Simulation summary

TaMn2Al5 intermetallic (I4/mmm) by r²SCAN => Ta atomic magnetic moment μ(Ta) -0.09 μ_B, Mn atomic magnetic moment μ(Mn) 2.76 μ_B
Li2 Mo1 O6 Te1 (P2_1/c) by vdW-DF-cx => computed minimum direct band gap 3.00 eV
Sm3GaC (samarium gallium carbide) (Pm-3m) by r²SCAN => closest Sm–C contact distance 2.49 angstrom, closest Sm–Ga contact distance 3.52 angstrom
InGa intermetallic (P2_1/m) by r²SCAN => unscreened Drude plasma frequency ħω_p 9.18 eV, minimum unscreened ħω_p over polarizations 8.34 eV, lowest plasmon energy 12.13 eV, −ε′/ε″ (633 nm) 1.4, fraction of incident sunlight absorbed by an opaque specimen 15 %, luminous transmittance T_lum for a 10 nm thin film 11 %
KNaMgTe2 (potassium sodium magnesium telluride) (I-4m2) by r2SCAN+rVV10 => atomic volume 33.2 A^3/atom
ZnSiN2 (zinc silicon nitride) (R3m) by HSE => computed Eg 2.03 eV
La6PdAg5 (Cmmm) by r²SCAN => bulk modulus K 57 GPa
Br6 Cs1 Mg1 Sb1 (P312), at a pressure of 1.5 GPa by PET-OMat-S (machine-learned potential) => atomic volume 36.8 A^3/atom
(001)-oriented Ge1 O1 Sc1 surface (P4/nmm) by r²SCAN => vacuum work function 4.97 eV
Nb2Fe3Si (niobium iron silicide) (P6_3/mmc), double counting: fixed, bands: pbesol, kelvin: 600 by PBEsol+DMFT at 600 K with a fixed double counting, paramagnetic => DMFT gap in the paramagnetic phase 0.0 eV, m*/m_band (DMFT) 2.33, coefficient of the T-linear electronic heat capacity per formula unit in DMFT 65.5 mJ/(mol K²), maximum single-axis long-lived local moment of the paramagnetic phase from DMFT 0.99 μ_B, largest single-axis instantaneous local moment from dynamical mean-field theory 2.00 μ_B
Cu2CdGeTe4 (I-42m), N on Te's site, in the growth that favours it most by r2SCAN+rVV10 with HSE06 band edges => formation energy E_f of the defect with charge 0 for a Fermi level at the top of the valence band 3.11 eV, formation energy E_f of the defect with charge -1 for a Fermi level at the top of the valence band 3.15 eV
BaF2(110) (Fm-3m)/CaSe(100) (Fm-3m) interface, lattice match 2 by r2SCAN+rVV10 with HSE06 band edges => VBM of the film relative to the substrate -4.71 eV, CBM of the film relative to the substrate 1.28 eV
Bi3 S1 Te2 (P-3m1) by HSE06 with spin–orbit coupling => S_undoped(300 K) with DOS scattering 79 μV/K, S_undoped(600 K) with DOS scattering 42 μV/K
K2Cu2Te5 (potassium copper telluride) (Cmcm) by r2SCAN+rVV10 => Pugh ratio (K/G) 1.69, vl 3.08 km/s, transverse acoustic velocity 1.77 km/s, average sound speed v_avg 1.97 km/s, θ_Debye 191 K, amorphous limit of the lattice thermal conductivity 0.39 W/(m K)
I6 Te1 Tl2 (P2_1/c) by HSE => computed minimum direct band gap 2.48 eV; vs measured: optical gap = 1.47 eV (optical)
MgW0.75Mo0.25O4 (P2/c), random alloy by r²SCAN => ΔE_mix -0.1 meV/atom, interaction parameter of mixing Ω_mix -0.002 eV per shared site, mass density 6.34 g/cm3, excess volume relative to Vegard's law 0.0 %